DFT results

[DFT (r2SCAN)] GaLuO (P4₂/mmc): V/N = 16.7 Å3/atom
[r2SCAN+rVV10] PdSe₄S₂Br₂ (P-1): V/N = 26.3 Å3/atom
[DFT (r2SCAN)] Cu6AuGe2 (P-62m): V/N = 13.4 Å3/atom
[MACE-MPA-0 (machine-learned potential)] PbFe (P6/mmm): V/N = 20.3 Å3/atom
[r2SCAN+rVV10] CsKSnSe2S (C2/m): V/N = 34.9 Å3/atom
[r2SCAN+rVV10] C7H6S5 (P-1): V/N = 13.2 Å3/atom [observed: volume 13.97 Å³/atom (291 K, diffraction)]
[DFT-PBEsol] Ga4Al3NAs6 (R3m): V/N = 21.2 Å3/atom
[DFT (r2SCAN)] CaZn2N2 (P-3m1): V/N = 12.2 Å3/atom
[DFT (r2SCAN)] dihafnium sulfide (P6₃/mmc): V/N = 19.4 Å3/atom
[DFT-PBEsol] bcc vanadium, (111) plane strained biaxially by +2%: V/N = 13.0 Å3/atom [observed: unstrained V (Im-3m): volume 13.86 Å³/atom (diffraction)]
[DFT (r2SCAN)] YPd2Au8 (C2/m): V/N = 17.8 Å3/atom
[DFT (r2SCAN)] MoW₂VSi₈ (Cmmm): V/N = 13.2 Å3/atom
[MACE-MPA-0 (machine-learned potential)] barium titanate (Amm2): V/N = 13.5 Å3/atom [observed: volume 12.85 Å³/atom (diffraction)]
[DFT (r2SCAN)] In₂Pd₂Sr (C2/m): V/N = 24.0 Å3/atom
[DFT (r2SCAN)] AlCo₂Si₂ (P-3m1): V/N = 12.0 Å3/atom
[MACE-MPA-0 (machine-learned potential)] Mg₄S₂SeTe (P3m1), (0001) plane strained biaxially by +2%: V/N = 27.5 Å3/atom
[DFT-PBEsol] AlGa₂B₂P₅ (R3m), R3m configuration, 43% heteroatomic pairs: V/N = 16.6 Å3/atom
[rMS-RPBEl] Pt₄LaCa (Immm): V/N = 22.4 Å3/atom
[optB88-vdW] ordered Hf₁.₅Ti₀.₅Rh (P4mm): V/N = 17.9 Å3/atom
[OFR2] Ni₂MgP₂ (Fmmm): V/N = 13.0 Å3/atom
[DFT-PBEsol] MgZnMo2O8 (P2): V/N = 10.8 Å3/atom
[DFT (r2SCAN)] HgCsF₄ (C2/c): V/N = 20.3 Å3/atom
[hybrid DFT (HSE06)] GaAlP₂Te₄Se₄ (P1), ε_[100] = -0.5%, uniaxial: V/N = 30.8 Å3/atom
[DFT (r2SCAN)] MgAg6Al6 (P6/mmm): V/N = 17.2 Å3/atom